We ran r²SCAN on SnPt₅Pd₆ (Cmmm) and found that its average volume per atom is 15.4 Å3/atom. We ran r2SCAN+U on Li₅Cr₃P₄O₁₆ (P1) and found that its ΔE_hull is 13 meV atom⁻¹ and its ρ_calc is 3.19 g cm⁻³. We ran PBEsol on Ru₄TaHfSc₂ (P4/mmm) and found that its computed VBM–CBM gap is 0.00 eV. When the (001) facet of HfGd₂O₅ (Cmcm) (Gd-terminated, with O beneath) is calculated with r²SCAN, the surface energy γ is 1.35 J m⁻². We ran HSE06 on Cd₂BeMg₃Se₆ (P1) and found that its mean separation ⟨d⟩ between magnesium and its 4 closest neighbors is 2.564 Å. When the (110) surface of Ca5TeSe4 (I4/m) (ending in half a plane of CaTe over CaSe, from the bulk band edges) is calculated with HSE06, the surface EA is 2.64 eV. When AlGa₂Sc₃ (Cmmm) is calculated with r²SCAN, the unscreened free-electron (Drude) plasma energy is 3.56 eV, the minimum unscreened plasma energy over polarizations is 3.42 eV, the lowest-energy plasmon is 14.44 eV, the plasmonic figure of merit −ε′/ε″ at 633 nm is 0.07, the solar-weighted absorptance of an optically thick sample is 42 % and the daylight transmittance of a 10 nm film is 18 %. When NaRbO (F-43m) is calculated with HSE06+BSE, the Eb (lowest direct exciton) is 0.626 eV, the energy of the first bright exciton is 2.495 eV and the onset energy of strong light absorption (abs. coeff. 10/μm) is 2.344 eV. When C15H18BrNO4S (P21) is calculated with r2SCAN+rVV10, the ΔHf is -0.27 eV atom⁻¹. When FeCuBaF₆ (P2₁2₁2₁) is calculated with r2SCAN+U, the ρ_calc is 4.60 g cm⁻³ and the ΔE vs. competing phases is 60 meV atom⁻¹. We ran r2SCAN+rVV10 shifted to the HSE06 gap on C₁₀H₁₀O₃ (P-1) and found that its computed excess of the optical onset over the energy gap is 0.16 eV, its photon energy hν at the 10 per micron onset of direct absorption is 3.26 eV, its α_direct at λ = 589 nm is 0.00 per μm and its η_max of an ideal 0.5 μm thick solar cell (direct transitions only) is 2.6 %. When VCo2Pt (P4/mmm) is calculated with r²SCAN (remark: doubtful), the polycrystalline longitudinal sound velocity is 5.522 km/s, the transverse sound velocity vt of the polycrystalline aggregate is 3.284 km/s and the Debye temperature from elastic wave velocities is 467.4 K. When Pt₂Sc₂Ge₃ (Cmcm) is calculated with PET-OMat-S (machine-learned potential), the lowest optical-branch frequency at the BZ center (negative for an imaginary mode) is 19.31 cm^-1. When HgTlRbCl₆ (P312) is calculated with r2SCAN+rVV10, the conduction-band effective mass is 0.97 mₑ. We ran BLYP on MgB4 (Pnma) and found that its average volume per atom is 9.1 Å3/atom. Experimentally, MgB4 (Pnma) has a volume of 9.04 Å³/atom (diffraction). We ran PBEsol on AlCo₂Ti (P4/mmm) and found that its ΔHf is -0.56 eV atom⁻¹. Experimentally, AlCo2Ti (Fm-3m) has a formation enthalpy of -220 kJ/mol, or -0.57 eV/atom (powder, 298 K, high-temperature direct synthesis calorimetry). We ran r2SCAN with HSE06 band edges on N on S's site in Y3ONS2 (C2/m) (site 4i at 0.22 0 0.15) and found that its zero-phonon line for electron capture in charge state 0 is 2.33 eV, its lattice reorganization energy λ (e⁻ capture, initial q = 0) is 0.68 eV, its average phonon energy for electron capture in charge state 0 is 39 meV, its lower bound to the Huang-Rhys S factor for electron capture at a centre in charge state 0 is 17.2, its classical barrier for nonradiative electron capture in the 0 charge state is 1.01 eV and its emission peak energy for radiative electron capture in charge state 0 is 1.65 eV. When the (0001) surface of Au2Ti4N3 (P-3m1) is calculated with r²SCAN, the r2SCAN E_ads(H₂O, molecular) is -0.26 eV. We ran r²SCAN on CsMgB₃F₁₂ (R-3c) and found that its magnetic moment per atom is 0.00 μB per atom. When IrMg₂P (Amm2) is calculated with r²SCAN, the elastic stiffness constant C44 is 34.5 GPa, the elastic stiffness constant C55 is 38.5 GPa and the elastic stiffness constant C66 is 41.0 GPa. When PtCoY₂ (Pmc2₁) is calculated with r²SCAN, the Vzz(Co) is 1.88 ×10²¹ V/m², the Co quadrupolar coupling magnitude is 19.1 MHz and the highest nuclear quadrupole resonance frequency of cobalt is 4.08 MHz. When C30H22N4O8 (P-1) is calculated with r2SCAN+rVV10, the elastic stiffness constant C44 is 9.1 GPa, the elastic stiffness constant C55 is 12.0 GPa, the elastic stiffness constant C66 is 6.9 GPa, the elastic stiffness constant C14 is -3.6 GPa, the elastic stiffness constant C15 is 3.0 GPa and the elastic stiffness constant C16 is -3.0 GPa. We ran r2SCAN+U on ThFeF₆ (I4/mmm) and found that its ΔE_hull is 104 meV atom⁻¹, its ρ_calc is 4.18 g cm⁻³ and its formation energy per atom including spin-orbit coupling is -3.632 eV atom⁻¹. When Au₃Cu₅Co₂Fe₂ (Cm) (-1% biaxial strain in the (001) plane) is calculated with MACE-MPA-0 (machine-learned potential), the ΔE vs. the undeformed cell is 1.282 meV atom⁻¹ and the average in-plane normal stress (+ tensile, − compressive) is -1.565 GPa. When SnVO2 (P-1) is calculated with r2SCAN+U+rVV10 (remark: the magnetic order is undecided), the largest local moment is 1.50 μ_B, the saturation magnetic polarisation Js is 0.00 T, the Fermi-level spin polarization magnitude is 6 % and the min(E_non-FM) − EFM is -4 meV per magnetic atom. When Au₄K₂AsP (I-4) (1 + 1 superlattice) is calculated with r²SCAN, the hole effective mass (harmonic mean over directions) is 0.297 mₑ. We ran r2SCAN+U on MnP₄O₁₂ (C2/c) and found that its density of states effective mass for electrons is 4.8 mₑ, its effective density of states at the conduction band edge at 300 K is 2.6e+20 cm^-3, its separation between the lowest conduction band and the next one of the same spin is 0.40 eV, its valence-band hole effective mass is 7.5 mₑ, its DOS effective mass m*_DOS (holes) is 13 mₑ and its effective valence band density of states (300 K) is 1.2e+21 cm^-3. When the (110) facet of AlCuIrRu (P4mm) (4.0 Å film) is calculated with r²SCAN, the surface energy γ is 2.19 J m⁻². When SnTi₃O₈ (P2) is calculated with harmonic phonons in HSE06 (as a correction to r2SCAN's), the HSE06 mean phonon frequency ⟨ω⟩ is 398 cm^-1, the zero-point vibrational energy calculated with HSE06 is 74.0 meV atom⁻¹, the HSE06-calculated lowest vibrational frequency among modes that double the unit cell (negative for an unstable mode) is 82 cm^-1, the phonon ω_max (HSE06) is 841 cm^-1, the one-dimensional root-mean-square displacement of titanium at 0 K (HSE06) is 0.0389 Å and the HSE06 mean force constant of Ti is 337 N/m. We ran r²SCAN on Al₅PdRhBa (Imm2) and found that its modulus of rigidity (G) is 43.5 GPa, its Young's modulus of elasticity is 107 GPa, its transverse contraction ratio is 0.23, its ρ_calc is 5.05 g cm⁻³, its inverse volume compressibility is 62.4 GPa and its universal anisotropic index is 0.44. We ran HSE06 on Ac2SeS2 (P-3m1) and found that its computed minimum vertical gap between the valence and conduction bands is 3.64 eV, its computed band gap with SOC is 3.21 eV and its computed direct band gap with SOC is 3.47 eV. We ran MACE-MPA-0 (machine-learned potential) on Cs3H2Br (P-3m1) and found that its average volume per atom is 37.4 Å3/atom.